{"compound": "CrUO4", "space_group": "Pbcn", "method": "r2SCAN+U", "electron effective mass me* along the a direction [m_e]": 5.6, "electron effective mass along [001] [m_e]": 7.8, "electron effective mass along [010] [m_e]": 31}
{"compound": "Ga9Ru5Sr2", "space_group": "I4/mmm", "method": "r2SCAN", "cell volume per atom [A^3/atom]": 16.5}
{"compound": "monoclinic double perovskite MoCaSr2O6", "system": "Sr-site Li (Li_{Sr})", "method": "r2SCAN with HSE06 band edges", "300 K emission peak width (FWHM) for capture of a CBM electron by the 0 charge state [eV]": 0.74}
{"compound": "K2Rb2OAt2", "space_group": "I4/mmm", "method": "r2SCAN+rVV10", "average electron effective mass [m_e]": 0.30}
{"compound": "VNa2OF4", "space_group": "C2/c", "system": "for T = 300 K", "method": "r2SCAN+U", "frequency ω at which the normalized cumulative κL of 100 nm grains reaches 50% [1/cm]": 49, "frequency ω at which the normalized cumulative κL of 100 nm grains reaches 90% [1/cm]": 227}
{"compound": "ScAg3Zn4", "space_group": "P4/mmm", "method": "r2SCAN", "real part of the relative permittivity at 633 nm": -4.1, "Im(ε) at 633 nm": 15}
{"compound": "Sn4CaSe5", "space_group": "Immm", "method": "r2SCAN with spin–orbit coupling", "remark": "The undoped crystal's own electrons and holes change the coefficient by 10 μV/K or more up to 10¹⁸ per cm³ at 300 K, up to 10¹⁹ at 600 K and up to 10¹⁹ at 900 K, and the second set's often at heavier doping and lower temperature too. Those values hang on the gap, and on giving electrons and holes the same relaxation time. r2SCAN usually makes a gap too narrow. HSE06 gives these bands a gap of 0.23 eV", "undoped electrical conductivity over relaxation time along the c axis at 300 K [×10¹⁸ per Ω m s]": 0.060, "undoped electrical conductivity over relaxation time along the c axis at 600 K [×10¹⁸ per Ω m s]": 0.48, "undoped electrical conductivity over relaxation time along the c axis at 900 K [×10¹⁸ per Ω m s]": 1.2}
{"compound": "Ni2Ba4O7", "space_group": "C2/m", "method": "r2SCAN", "remark": "the magnetic order is undecided", "largest atomic magnetic moment [Bohr magnetons]": 1.04, "magnetic polarization J [T]": 0.12, "magnitude of the spin polarization at the Fermi level [%]": 47, "ferromagnetic stabilization energy relative to the lowest competing magnetic order [meV per magnetic atom]": 0.0}
{"compound": "AlNiCo2", "space_group": "P4/mmm", "method": "LDA", "minimum optical phonon frequency ω_min at the Γ point (imaginary modes negative) [1/cm]": 189.6}
{"compound": "Sn2PdIrSr", "space_group": "P4/nmm", "method": "r2SCAN", "real part of the relative permittivity at 633 nm": -8.2, "Im(ε) at 633 nm": 10}
{"compound": "Rb6Br5F", "space_group": "C2/m", "method": "HSE06", "computed smallest direct gap [eV]": 5.46, "computed band-gap energy (incl. SOC) [eV]": 5.30, "computed SOC-corrected minimum direct gap [eV]": 5.30}
{"compound": "Cs3N4H12F3", "space_group": "I-43d", "method": "r2SCAN", "K/G": 2.64, "longitudinal speed of sound [km s⁻¹]": 3.35, "transverse elastic wave velocity vt [km s⁻¹]": 1.68, "vm [km s⁻¹]": 1.88, "Debye temperature [K]": 243, "κ_min [W m⁻¹ K⁻¹]": 0.70}
{"compound": "CuPd3Ca2Si4", "space_group": "P-4m2", "method": "r2SCAN", "real part of the relative permittivity at 633 nm": -12, "Im(ε) at 633 nm": 12}
{"compound": "Ga2NbTiHf2", "space_group": "Pmc2_1", "method": "r2SCAN", "B0 [GPa]": 133}
{"compound": "AlZn2AuSr", "space_group": "Imm2", "method": "r2SCAN", "D(EF) [per eV per atom]": 0.49}
{"compound": "ThCuRbTe3", "space_group": "Cmcm", "method": "r2SCAN+rVV10", "Rb 4p electron count per atom (filled states)": 6.0, "occupied Rb 4p band center relative to the valence band maximum [eV]": -11.19, "Cu 3d electron count per atom (filled states)": 9.8, "occupied Cu 3d band center relative to the valence band maximum [eV]": -1.86, "Th 6d electron count per atom (filled states)": 2.5, "Th 5f electron count per atom (filled states)": 0.6}
{"compound": "In2MgCu2S5", "space_group": "Cm", "method": "r2SCAN shifted to the HSE06 gap", "computed onset energy in excess of the band gap Eg [eV]": 0.14, "optical absorption edge at 10 μm⁻¹ (direct transitions only) [eV]": 2.55, "α_dir(589 nm) [per μm]": 5.8, "photovoltaic efficiency limit of a 0.5 μm film from direct optical transitions [%]": 29.0}
{"compound": "MgGeN2", "space_group": "I-42d", "system": "Mg-site Li (Li_{Mg})", "method": "r2SCAN with HSE06 band edges", "remark": "further charges may be stable", "0–0 transition energy for electron capture starting from charge state 0 [eV]": 2.93, "lattice relaxation energy for electron capture by the 0 charge state [eV]": 0.72, "mean phonon energy ħω for electron capture at q = 0 [meV]": 62, "lower-bound estimate of the Huang–Rhys parameter S for electron trapping in charge state 0": 11.7, "classical electron capture barrier for charge state 0 [eV]": 1.70, "emission peak energy for radiative electron capture in charge state 0 [eV]": 2.21}
{"compound": "WZr7Hf8O32", "space_group": "P1", "method": "r2SCAN", "remark": "the magnetic order is undecided", "largest atomic magnetic moment [Bohr magnetons]": 0.91, "magnetic polarization J [T]": 0.04, "ferromagnetic stabilization energy relative to the lowest competing magnetic order [meV per magnetic atom]": 0.0}
{"compound": "Sn2PbSe3", "space_group": "P-3m1", "method": "PBEsol", "minimum optical phonon frequency ω_min at the Γ point (imaginary modes negative) [1/cm]": 41.64}
{"compound": "Ga2InAs3", "space_group": "Cc", "method": "GW (G₀W₀@r2SCAN)", "computed bandgap energy [eV]": 1.02}
{"compound": "Mo2RhPt", "space_group": "Pmm2", "method": "PBEsol with spin–orbit coupling", "EPC constant λ": 0.32, "relative contribution of the three lowest phonon branches to λ [%]": 21, "superconducting critical temperature Tc [K]": 0.00, "anisotropic superconducting transition temperature [K]": 0.00, "electronic heat capacity coefficient renormalised by electron-phonon coupling [mJ/(K² mol of formula units)]": 6.7, "DOS at EF summed over both spin channels [per eV per atom]": 0.54}
{"compound": "Zn5Pt4Ca2", "space_group": "Fmmm", "method": "r2SCAN", "width of the energy range where the principal components of Re ε differ in sign [eV]": 0.00, "average interband ε₂ between 800 and 2500 nm": 41}
{"compound": "MoScEu2O6", "space_group": "P2_1/c", "method": "r2SCAN+U", "remark": "One compound that might be among its lowest competing phases, Eu4Mo4O11 (from the Materials Project, space group Pbam, with 76 atoms in its primitive cell), went uncalculated, so the energy above the hull may be too low", "E_hull [meV per atom]": 0.0}
{"compound": "IrCrI6", "space_group": "C2", "method": "r2SCAN with spin–orbit coupling", "orbital magnetic moment of chromium with spins along the b axis [Bohr magnetons]": 0.051}
{"compound": "Na3Sb3O6(AsO4)2", "space_group": "P21/c", "method": "r2SCAN shifted to the HSE06 gap", "real part of the refractive index for E ∥ a at 589 nm": 1.78, "refractive index along the b axis at 589 nm": 1.80, "RI (λ = 589 nm, ⊥ ab plane)": 1.81}
{"compound": "Y2NiSe", "space_group": "Cmcm", "method": "r2SCAN", "Vzz(Ni) [×10²¹ V/m²]": 2.70, "ηQ(Ni)": 0.63, "absolute value of the nuclear quadrupole coupling constant of nickel [MHz]": 10.6, "highest NQR transition frequency for Ni [MHz]": 5.64, "Vzz(Se) [×10²¹ V/m²]": 1.55, "ηQ(Se)": 0.24}
{"compound": "ZnNi4Sc", "space_group": "F-43m", "method": "PBEsol", "density of states N(E) averaged over approximately EF ± 0.2 eV [states/eV per atom]": 0.622}
{"compound": "HfAs2O7", "space_group": "P2_1/c", "system": "interstitial As (As_{i}), growth conditions giving the lowest defect formation energy", "method": "r2SCAN with HSE06 band edges", "remark": "further charges may be stable", "charge-state -3 formation energy (EF at the VB maximum) [eV]": 18.02}
{"compound": "PdMoNb", "space_group": "P4/nmm", "method": "vdW-DF3-opt2", "density of states N(E) averaged over approximately EF ± 0.2 eV [states/eV per atom]": 0.708}
{"compound": "AlZnCa4", "space_group": "P4/mmm", "method": "WC", "density of states N(E) averaged over approximately EF ± 0.2 eV [states/eV per atom]": 0.798}
{"compound": "Rh3NiLa2Sb4", "space_group": "P-4m2", "method": "r2SCAN", "average interband ε₂ between 800 and 2500 nm": 26}